Simulation summary

- Ba3LaO4 [I4/mmm]: r2SCAN formation energy relative to the convex hull 69 meV per atom, cohesion energy 5.49 eV atom⁻¹, density of states at the Fermi energy 0.23 per eV per atom, Sommerfeld constant without mass enhancement 4.40 mJ/(mol K²), mass per unit volume 6.37 g cm⁻³
- beta-beryllium (Be): r2SCAN formation energy relative to the convex hull 99 meV per atom, cohesion energy 3.70 eV atom⁻¹, density of states at the Fermi energy 0.11 per eV per atom, Sommerfeld constant without mass enhancement 0.27 mJ/(mol K²), mass per unit volume 1.92 g cm⁻³ [experiment: density 1.806 g/cm³ (bcc, 1523 K); Be (P63/mmc): cohesive energy 3.36 eV per atom (sublimation energy), Sommerfeld coefficient 0.17 mJ/(mol K²) (from the heat capacity)]
- monoclinic Na5Ce2F12 [C2/m]: r2SCAN+U formation energy relative to the convex hull 56 meV per atom, density of states at the Fermi energy 0.56 per eV per atom, Sommerfeld constant without mass enhancement 25.1 mJ/(mol K²), mass per unit volume 3.97 g cm⁻³
- AlB2-type BaGa2: r2SCAN formation energy relative to the convex hull 0.0 meV per atom, cohesion energy 3.15 eV atom⁻¹, density of states at the Fermi energy 0.61 per eV per atom, Sommerfeld constant without mass enhancement 4.29 mJ/(mol K²), mass per unit volume 5.31 g cm⁻³
- orthorhombic PtF6 (platinum(VI) fluoride) [Pnma]: r2SCAN+rVV10 formation energy relative to the convex hull 0.0 meV per atom, cohesion energy 2.88 eV atom⁻¹, density of states at the Fermi energy 0.88 per eV per atom, Sommerfeld constant without mass enhancement 14.63 mJ/(mol K²), mass per unit volume 5.77 g cm⁻³, formation energy per atom including spin-orbit coupling -1.296 eV atom⁻¹
- Cs3Sn4Br12 [Im-3m]: r2SCAN+rVV10 formation energy relative to the convex hull 48 meV per atom, cohesion energy 3.01 eV atom⁻¹, density of states at the Fermi energy 0.13 per eV per atom, Sommerfeld constant without mass enhancement 5.7 mJ/(mol K²), mass per unit volume 4.13 g cm⁻³, formation energy per atom including spin-orbit coupling -1.214 eV atom⁻¹
- tetragonal Ca2ScPd5Zn2 [P4/mbm]: r2SCAN formation energy relative to the convex hull 64 meV per atom, cohesion energy 3.87 eV atom⁻¹, density of states at the Fermi energy 0.36 per eV per atom, Sommerfeld constant without mass enhancement 8.4 mJ/(mol K²), mass per unit volume 7.28 g cm⁻³
- Pd4BiAs3 [Imm2]: r2SCAN formation energy relative to the convex hull 36 meV per atom, cohesion energy 3.72 eV atom⁻¹, density of states at the Fermi energy 0.42 per eV per atom, Sommerfeld constant without mass enhancement 7.84 mJ/(mol K²), mass per unit volume 9.66 g cm⁻³, formation energy per atom including spin-orbit coupling -0.292 eV atom⁻¹